Simulation summary

compound, symmetry, case, experiment, method, remark, result
CoSnSb (cobalt tin antimonide), "Pmn2₁, no. 31", -, -, DFT-r2SCAN, -, ρ × λ (worst axis) 26.7 ×10⁻¹⁶ Ω m²
Nb3Mn, Immm, -, -, DFT-r2SCAN, -, elastic stiffness constant C11 185 GPa; elastic stiffness constant C12 88.3 GPa; elastic stiffness constant C13 77.6 GPa; elastic stiffness constant C22 214 GPa; elastic stiffness constant C23 102 GPa; elastic stiffness constant C33 205 GPa
Ca2Pt4ZnSn3, P-4m2, "neutral Sn vacancy (4-fold site), 30-atom cell, from the pure elements", -, AM05, doubtful: it includes the strain energy of another functional's geometry, E_form 2.4 eV
CoBO₃, "R3̄c, no. 167", -, -, r2SCAN+U, -, ab-plane effective electron mass 1.8 m0; effective mass of electrons along the crystallographic c axis 1.8 m0
CsAg₅Te₃ (cesium silver telluride), "P4₂/mnm, no. 136", "Te-site F (F(Te)), site 4f at 0.4 0.4 0, in the growth that favours it most", -, r2SCAN+rVV10 with HSE06 band edges, further charges may be stable, E_form at the VBM (q = +1) 1.40 eV; E_form at the VBM (q = -1) 2.37 eV
Mo-Cu compound MoCu₄, "I4/mmm, no. 139", -, -, DFT-r2SCAN, -, theoretical electronic band gap 0.0 eV
FeNi2, I41/amd, -, "FeNi2 (alloy, Fm-3m): saturation moment per atom 1.444 μB (2 K, SQUID)", r2SCAN+SOC, -, magnetocrystalline anisotropy K -0.28 MJ/m³; anisotropy energy E_ani -0.019 meV per magnetic atom; net spin magnetization 1.58 T
Mn₃TiSe₆ (manganese titanium selenide), "R3, no. 146", -, -, DFT-r2SCAN, -, formation energy -0.9 eV per atom
CoAuSe₂ (cobalt gold selenide), "R3̄m, no. 166", -, -, HSE06+SOC, -, intrinsic S_aa(300 K) 81 μV K⁻¹; intrinsic S_aa(600 K) 1 μV K⁻¹; intrinsic S_aa(900 K) -26 μV K⁻¹; intrinsic c-axis thermopower at 300 K -274 μV K⁻¹; intrinsic c-axis thermopower at 600 K -213 μV K⁻¹; intrinsic c-axis thermopower at 900 K -194 μV K⁻¹
Cu2Ag3Au8, P2/m, -, -, DFT-r2SCAN, -, volume per atom 17 Å³/atom
monoclinic La₂MnNiO₆(010) surface, -, 10.8 Å film, -, HSEsol, -, surface IP 6.5 eV
Sr-Pd-Au compound SrPd₂Au, "R3̄m, no. 166", -, -, DFT-r2SCAN, -, electric field gradient V_zz at Pd -9.97 ×10²¹ V/m²; EFG asymmetry parameter η at the Pd site 0.53; absolute value of eQV_zz/h at the palladium nucleus 159 MHz; highest Pd NQR frequency 45.5 MHz
Ga₃AlAsSb₃, "Pmm2, no. 25", -, -, PET-OMat-S (machine-learned potential), -, polycrystalline shear modulus in the Voigt-Reuss-Hill approximation 30.52 GPa; Hill Young's modulus E_H 75.75 GPa; Poisson's ratio (Voigt–Reuss–Hill average) 0.241; H_V (empirical estimate) 4.609 GPa; longitudinal wave speed c_L in a polycrystal 4.247 km s⁻¹; polycrystalline shear wave velocity 2.482 km s⁻¹
Sr-Sc-Zn compound SrSc₂Zn₉, "R3̄m, no. 166", -, -, DFT-r2SCAN, -, mean net atomic charge of Sr from Bader analysis 1.29 e; mean net atomic charge of Sc from Bader analysis 1.47 e; mean net atomic charge of Zn from Bader analysis -0.47 e
Tc₄CN, "P6̄m2, no. 187", -, -, DFT-r2SCAN, -, volume per atom 11 Å³/atom
Rb₂SrV₄O₁₂ (rubidium strontium vanadium oxide), "P4/nbm, no. 125", -, -, DFT-r2SCAN, -, mean net atomic charge of Rb from Bader analysis 0.90 e; mean net atomic charge of Sr from Bader analysis 1.71 e; mean net atomic charge of V from Bader analysis 2.26 e; mean net atomic charge of O from Bader analysis -1.05 e